Calculated properties

crystal	symmetry	system	observed	theory	remark	result
Au₄GeLa₂Sn₃	P-4m2	-	-	r2SCAN	-	density of states at the Fermi level 0.37 per eV per atom
Co₂Fe₃Ga₃	R3m	at 3 GPa	-	PBEsol	-	total magnetic moment per atom 0.62 μ_B/atom
NSc₂	R-3m	-	-	PBEsol	-	calculated density 3.70 g/cm^3; total density of states (TDOS) at EF 0.69 per eV per atom
La2Mn3IrSi4	P-4m2	-	-	r²SCAN+SOC	-	magnetocrystalline anisotropy constant -0.71 MJ/m³; MAE -0.27 meV per magnetic atom; magnetic polarization J (spin only) 0.23 T
ortho-II Ba₄Cu₆O₁₃Y₂	-	-	-	r2SCAN	-	Ba-projected mean phonon frequency 104 cm⁻¹; Y-projected mean phonon frequency 169 cm⁻¹; Cu-projected mean phonon frequency 213 cm⁻¹; O-projected mean phonon frequency 356 cm⁻¹
NSTa	R-3m	-	-	r²SCAN+rVV10	-	K/μ 2.04; longitudinal wave velocity 3.71 km/s; transverse elastic wave velocity vt 2.02 km/s; mean acoustic wave velocity 2.26 km/s; TD 269 K; amorphous limit of the lattice thermal conductivity 0.69 W m⁻¹ K⁻¹
Pd	R-3m	-	-	r2SCAN	-	total magnetic moment per atom 0.42 μ_B/atom
F₈Np₂Rb	C2/m	-	-	r2SCAN	-	total magnetic moment per atom 0.64 μ_B/atom
AsCoCu	P4/nmm	-	-	PBEsol+SOC	-	calculated bandgap energy 0.00 eV
P₃SZr₄	R-3m	-	-	r2SCAN	-	EFG Vzz (S) 0.47 ×10²¹ V/m²; S-site field-gradient asymmetry parameter 0.00; modulus of the sulfur nuclear quadrupole coupling e²Qq/h 0.787 MHz; position of the highest-frequency peak in the sulfur NQR spectrum 0.393 MHz
SiO₂(100) [I-42d]/LaCuOSe(100) heterointerface	-	-	-	r²SCAN+rVV10 with HSE06 band edges	-	Ev(SiO₂) - Ev(LaCuOSe) -3.42 eV; Ec(SiO₂) - Ec(LaCuOSe) 1.78 eV
Pb₂S₅Sb₂	Pnma	-	Pb2S5Sb2 (monoclinic): density 5.692 g/cm³ (calculated from lattice parameters, X-ray)	r²SCAN+rVV10	-	energy above the convex hull 8 meV atom⁻¹; cohesion energy 3.50 eV atom⁻¹; calculated density 6.02 g/cm^3; formation energy per atom including spin-orbit coupling -0.422 eV atom⁻¹
BiCaO₃	R3	-	-	r2SCAN	-	vibrational free energy F_vib at T = 50 K 54 meV atom⁻¹; vibrational free energy F_vib at T = 100 K 52 meV atom⁻¹; vibrational free energy F_vib at T = 200 K 40 meV atom⁻¹; vibrational free energy F_vib at T = 298 K 20 meV atom⁻¹; vibrational free energy F_vib at T = 600 K -80 meV atom⁻¹; vibrational free energy F_vib at T = 1000 K -270 meV atom⁻¹
Rb5K3H8	R-3m	-	-	r²SCAN+rVV10	-	EFG Vzz (K) -0.43 ×10²¹ V/m²; K-site field-gradient asymmetry parameter 0.96; modulus of the potassium nuclear quadrupole coupling e²Qq/h 0.634 MHz; position of the highest-frequency peak in the potassium NQR spectrum 0.362 MHz
TiPtGa	P63/mmc	(10-12) surface	-	r2SCAN	-	surface energy per unit area 1.59 J/m^2
a-Hf₀.₄Zr₀.₃₅Al₀.₂₅O₁.₈₈	-	-	-	r²SCAN with HSE06's shift	a learned potential made the glass	calculated Tauc band gap 5.38 eV; optical constant n at 633 nm 2.044
amorphous aluminum hafnium zirconium yttrium oxynitride (Al₀.₆₃Hf₀.₁₅Zr₀.₁₅Y₀.₀₇O₀.₈₂₅N₀.₅₅)	-	-	-	r²SCAN+rVV10	a learned potential made the glass	mass density (ρ) 4.93 g/cm^3
BiScO3	R3c	-	-	HSE06	-	calculated direct band gap 4.36 eV; calculated band gap in the presence of spin-orbit coupling 3.83 eV
spinel CdCr2S4	Fd-3m	-	highest zone-centre phonon 396 cm⁻¹ (cubic spinel, single crystal, Raman scattering)	HSE06	-	maximum phonon frequency ω_max at Γ (HSE06, no NAC) 389 cm⁻¹; IR intensity of the strongest mode (HSE06) 1344 km/mol per formula unit; ΣI_IR/V (all modes, HSE06) 14.52 km/mol per Å³; relative contribution of the most intense peak to the total infrared intensity at the HSE06 level 68 %; strongest IR-active phonon frequency from the HSE06 hybrid functional 323 cm⁻¹
LiNbO3-type O₃TiZn	-	point defect Al_Ti	-	r²SCAN with HSE06 band edges	further charges may be stable	number of unpaired electrons in the +1 charge state 0.00; number of unpaired electrons in the 0 charge state 1; number of unpaired electrons in the -1 charge state 0.00
Sn(OH)Cl	P-1	-	-	an optimally tuned hybrid (PBE-based, with a spin-orbit correction)	-	calculated difference between the minimum direct gap and the fundamental gap with the optimally tuned hybrid functional 0.08 eV
F₂NiS₂	C2/m	-	-	OFR2	-	calculated bandgap energy 0.00 eV
4H-BaRhO3	P63/mmc	-	-	r2SCAN	-	nearest-neighbour bond length d(Rh–O) 1.99 Å; nearest-neighbour bond length d(Ba–O) 2.87 Å
BiI₃P₂Sr₆	C2/m	-	-	r²SCAN+rVV10	-	energy above the convex hull 19 meV atom⁻¹; cohesion energy 3.74 eV atom⁻¹; calculated density 4.50 g/cm^3; formation energy per atom including spin-orbit coupling -1.586 eV atom⁻¹
B₁₀IrLa₂	Pbam	-	-	r2SCAN	-	La 5d PDOS at EF (states/eV/La atom) 0.35; La 4f PDOS at EF (states/eV/La atom) 0.082; Ir 5d PDOS at EF (states/eV/Ir atom) 0.29; B 2p PDOS at EF (states/eV/B atom) 0.081
KNaTe	Pnma	point defect Hᵢ, in the growth that favours it most	-	r²SCAN+rVV10 with HSE06 band edges	-	defect formation energy E^f for a mid-gap Fermi level 2.09 eV
Mg2In6Sn	P-1	-	-	r2SCAN	-	bulk elastic modulus 44 GPa
CdCuInS₃	Cm	-	-	mBJ	-	calculated bandgap energy 0.57 eV
(111)-oriented full-Heusler Ru₂SiTi surface	-	outermost layer Ru, subsurface Si, from the bulk band edges	-	r2SCAN	-	surface electron affinity χ 3.71 eV
NiAs-type AlAs	P63/mmc	-	AlAs (F-43m): Grüneisen parameter 0.66 (high-temperature value, thermal expansion); AlAs (sphalerite, F-43m): linear thermal expansion coefficient 5.2 10⁻⁶/K (300 to 1100 K, mean, from lattice parameter data)	r2SCAN	-	average linear thermal expansion coefficient at 300 K 15.0 ×10⁻⁶ K⁻¹; direction-averaged linear thermal expansivity at 300 K from a full quasi-harmonic calculation 16.4 ×10⁻⁶ K⁻¹; electronic thermal expansion coefficient αel 0.1 ×10⁻⁶ K⁻¹; average Gruneisen parameter at 300 K 1.91; rate of pressure rise with temperature at constant volume at 300 K 4.1 MPa/K; volumetric expansion from zero-point vibrations relative to the static lattice 0.67 % of volume
(321)-oriented Cu₄MgSc₃ surface	Im-3m	-	-	r2SCAN	-	surface energy per unit area 1.41 J/m^2
ordered Mg₀.₅Cd₀.₅S	P-4m2	-	-	r2SCAN	-	nearest-neighbour bond length d(Mg–S) 2.45 Å; nearest-neighbour bond length d(Cd–S) 2.54 Å